First-principles data

Mn2O6SbV (P21/c, no. 14) | r2SCAN+U | B/G 2.24 | longitudinal wave velocity 7.18 km s⁻¹ | S-wave velocity V_S 3.80 km s⁻¹ | Debye-averaged speed of sound 4.25 km s⁻¹ | characteristic Debye temperature Θ 572 K | minimum lattice thermal conductivity κ_min 1.7 W/m·K
Hf3Zn (Pm-3m, no. 221) | r²SCAN | 5d-projected local density of states at the Fermi level per eV per hafnium atom 0.67 | 3d-projected local density of states at the Fermi level per eV per zinc atom 0.012
ZnCO3·5H2O (P-1, no. 2) | r2SCAN+rVV10 | total magnetic moment per atom 0.00 μ_B/atom
BiBr5Cs2 (Pnma, no. 62) | r2SCAN+rVV10 | Cs 5p orbital occupancy per atom 6.0 | Cs 5p-band center vs. VBM (occupied states) -6.43 eV | Bi 6s orbital occupancy per atom 2.0 | Bi 6s-band center vs. VBM (occupied states) -9.35 eV | Bi 6p orbital occupancy per atom 2.0 | Br 4p orbital occupancy per atom 5.5
AlB2Mn2 MAB phase | HSEsol | computed band gap 0.00 eV; vs expt.: band gap = 0 eV (metallic, no gap)
B-Ta2O5 (C2/c), interstitial Pd, in the growth that favours it most | r2SCAN with HSE06 band edges (remark: further charges may be stable) | defect formation energy at mid-gap 2.05 eV
ZrIBr (P21/m) | r2SCAN+rVV10 | m_h* at 18° from [10−1] 0.55 m₀ | m*_h,b 1.1 m₀ | m_h* at 14° from [101] 1.2 m₀
Ag2F8IrK (P2/m, no. 10) | r²SCAN | heat of formation -1.76 eV per atom